Calculated properties

Formula & Space group & Case & Theory & Result & expt. \\
\hline
Ti$_2$CS & P6$_3$/mmc & (0001) biaxial strain, ε = +2% & PET-OMat-S (machine-learned potential) & energy relative to the unstrained cell 10.55 meV/atom; mean in-plane stress, positive in tension 6.502 GPa & - \\
body-centered cubic Ta & - & - & DFT-PBEsol & volume 17.7 Å³/atom & volume 18.01 Å³/atom (diffraction) \\